DFT results

Task: estimate the r2SCAN meta-GGA result for BaAg2Zn3 (P6/mmm).
Answer: formation enthalpy -0.17 eV/atom

Task: estimate the r2SCAN meta-GGA result for VMnAs2 (P-3m1).
Answer: ωp 2.39 eV, root mean square (RMS) electron velocity on the Fermi surface 3.18 ×10⁵ m/s, ρ0 × λ 30.4 ×10⁻¹⁶ Ω m², smallest intraband plasma frequency 2.23 eV, maximum plasma energy ħω_p 2.67 eV and resistivity scaling figure of merit ρλ for the best axis 26.0 ×10⁻¹⁶ Ω m²

Task: estimate the r2SCAN meta-GGA result for Y3CoAl3 (C2/m).
Answer: calculated band gap Eg 0.00 eV

Q: What does r2SCAN meta-GGA give for CuBSe2 (C2/m)?
A: The optical absorption per unit volume of a small spherical particle in water between 400 and 700 nm is 21 μm²/μm³ and the optical absorption per unit volume of a small spherical particle in water between 700 and 1350 nm is 10 μm²/μm³.

Task: estimate the r2SCAN meta-GGA result for Sr2Ag3ZnGa4 (P-4m2).
Answer: width of the hyperbolic frequency range 0.00 eV and average interband dielectric loss factor ε″ over the 800–2500 nm band 32

Q: What does HSE06 + spin-orbit coupling give for free holes in B2 CsAu?
A: The peak relaxation-time-normalized power factor at 300 K is 1.6 ×10¹⁰ W/(m K² s), the peak relaxation-time-normalized power factor at 600 K is 4.3 ×10¹⁰ W/(m K² s) and the peak relaxation-time-normalized power factor at 900 K is 7.5 ×10¹⁰ W/(m K² s).

Q: What does HSE06 hybrid DFT give for Mg2MnCl6 (C2/m)?
A: The calculated band gap Eg is 4.87 eV.

Task: estimate the DFT-LDA result for Al2GeTe (I-42d) (+1.5% shear strain between [100] and [001]).
Answer: calculated band gap Eg 0.93 eV

Task: estimate the r2SCAN meta-GGA result for Sc2CoAg (P4/mmm).
Answer: maximum sphere-projected spin moment 1.39 μ_B

Task: estimate the HSE06 hybrid DFT result for MoSe4Br (P-1).
Answer: calculated min. direct gap 1.95 eV and calculated energy gap including spin-orbit interaction 1.78 eV

Task: estimate the r2SCAN+U+rVV10 result for Cs2WI2Cl4 (I4/mmm).
Answer: cesium 5p occupation number per atom 6.0, occupied Cs 5p band center relative to the valence band maximum -7.15 eV, tungsten 5d occupation number per atom 4.3, iodine 5p occupation number per atom 5.4, occupied I 5p band center relative to the valence band maximum -1.05 eV and chlorine 3p occupation number per atom 5.5

Q: What does r2SCAN meta-GGA give for the (011) surface of Ba2MoO5 (P1) (ending in O (out of BaO) over O, MoO, Ba (out of BaO) and O, from the bulk band edges)?
A: The E_vac − E_CBM is 2.62 eV.

Q: What does r2SCAN+U give for rhombohedral BiFeO3?
A: The largest atom-resolved magnetic moment is 3.89 μ_B, the net magnetization is 0.00 T and the energy of the lowest non-ferromagnetic order relative to the ferromagnetic state is -210 meV per magnetic atom.
When it is measured, the ordered moment is 4.11 μB (rhombohedrally distorted perovskite, single crystal, for Fe). When BiFeO3 (R3c) is measured, the saturation magnetisation is 0.01488 T (film, 298 K, weak ferromagnetism, maximum field 2387 kA/m).

Q: What does r2SCAN meta-GGA give for Cu2ScO4 (C2/c)?
A: The highest phonon frequency ω_max is 681 cm-1, the frequency of the highest longitudinal optical (LO) mode at the Γ point is 681 cm-1, the mean phonon frequency is 368 cm-1, the Debye temperature from the mean lattice vibrational frequency is 706 K, the maximum phonon gap width Δω_max is 0 cm-1 and the zero-point vibrational energy is 68.4 meV per atom.

Task: estimate the HSE06 hybrid DFT result for H(i) in Ba4Nb2TeO12 (R3m).
Answer: (+/-) charge transition level above the VBM 2.60 eV and (+/-) charge transition level below the CBM 1.83 eV

Task: estimate the HSE06 hybrid DFT result for Al3Mo2Cu (P4/mmm) (-1% biaxial strain in the (001) plane).
Answer: mean density of states in a window of roughly ±0.2 eV centred on EF 0.382 states/eV per atom, E(ε) − E(0) 2.750 meV per atom and mean in-plane stress σ∥ (positive = tensile) -3.020 GPa

Q: What does PET-OMat-S (machine-learned potential) give for Pd3Co2In2 (C2/m) (remark: without LO-TO splitting)?
A: The ω_max(Γ) is 221 cm-1.

Q: What does r2SCAN meta-GGA give for Mg3RhAg (Cmcm)?
A: The principal EFG component Vzz at the Rh site is -2.01 ×10²¹ V/m², the asymmetry parameter of the electric field gradient at Rh is 0.25, the principal EFG component Vzz at the Ag site is 0.39 ×10²¹ V/m² and the asymmetry parameter of the electric field gradient at Ag is 0.35.

Q: What does r2SCAN+rVV10 give for R-3m PdCoO2(0001) on C2/m TaSb2(10-1), fit 4?
A: The interface separation energy is 3.05 J m⁻², the shortest film–substrate distance is 2.42 Å and the contact potential difference Φ(PdCoO2) − Φ(TaSb2) is -0.163 eV.

Q: What does AFQMC on cohesion (with the RPA's size correction) give for Mg2Si (Fm-3m)?
A: The AFQMC atomization energy per atom is 2.83 eV/atom and the relative correlation contribution to the cohesive energy is 42 %.

Task: estimate the r2SCAN meta-GGA result for the (21-30) surface of 6H-ZnSe (P63mc) (ending in ZnSe over ZnSe, from the bulk band edges).
Answer: surface ionization potential (IP) 6.03 eV
As measured, ZnSe (phase not stated) has a surface ionisation energy of 6.82 eV (photothreshold).

Q: What does r2SCAN+D4 give for Ta5SeS (I4mm)?
A: The exfoliation energy (E_exf) is 29.2 meV/Å^2 and the exfoliation energy excluding the vdW contribution is 11.0 meV/Å^2.

Task: estimate the HLE17 result for α-cristobalite GeO2 (P41212) (-1.5% biaxial strain in the (100) plane).
Answer: calculated band gap Eg 4.27 eV
Experimentally, unstrained GeO2 (rutile, P42/mnm) has a band gap of 4.68 eV.

Task: estimate the vdW-DF2 result for HfAu3 (Pmmn).
Answer: formation enthalpy -0.41 eV/atom

Q: What does PET-OMat-S (machine-learned potential) give for SrCoSi6 (P4/mmm)?
A: The lowest zone-centre optic mode frequency (negative when imaginary) is 110.6 cm-1.

Q: What does G0W0 from r2SCAN give for YTe (P6_3/mmc)?
A: The excited-electron lifetime at 2 eV from one-shot GW is 3.0 fs, the inelastic mean free path of electrons at 2 eV from one-shot GW is 1.3 nm and the inelastic mean free path of electrons at 5 eV from one-shot GW is 0.5 nm.

Task: estimate the r2SCAN+rVV10 result for C11H11FN2OS (P-1).
Answer: mean atomic volume 9.8 Å³ per atom

Q: What does r2SCAN+U give for CaScCr2O8 (I-4m2)?
A: The mass per unit volume is 3.54 g/cm3.

Task: estimate the r2SCAN meta-GGA result for Sc2Zn3Ge3 (Pmmm).
Answer: principal EFG component Vzz at the Sc site -0.15 ×10²¹ V/m², asymmetry parameter of the electric field gradient at Sc 0.99, absolute value of the nuclear quadrupole coupling constant of scandium 0.782 MHz and highest NQR transition frequency for Sc 0.150 MHz

Q: What does r2SCAN+rVV10 give for PtAuTe4 (C2/m)?
A: The imaginary part of the interband dielectric function averaged over 800–2500 nm is 61.9, the mean absorption cross section per unit volume of a small sphere in water at wavelengths from 700 to 1350 nm is 2.8 μm² per μm³ and the mean absorption cross section per unit volume of a small sphere in water at wavelengths from 400 to 700 nm is 16.7 μm² per μm³.

Task: estimate the r2SCAN meta-GGA result for CaSeO4 (P6_422).
Answer: principal EFG component Vzz at the O site 16.7 ×10²¹ V/m², asymmetry parameter of the electric field gradient at O 0.09, absolute value of the nuclear quadrupole coupling constant of oxygen 10.3 MHz and highest NQR transition frequency for O 3.10 MHz

Q: What does r2SCAN meta-GGA give for Mg4CuAu3 (R-3m)?
A: The reflectivity (450 nm) is 85 %, the reflectivity (550 nm) is 87 %, the reflectivity (633 nm) is 86 % and the reflectivity (650 nm) is 85 %.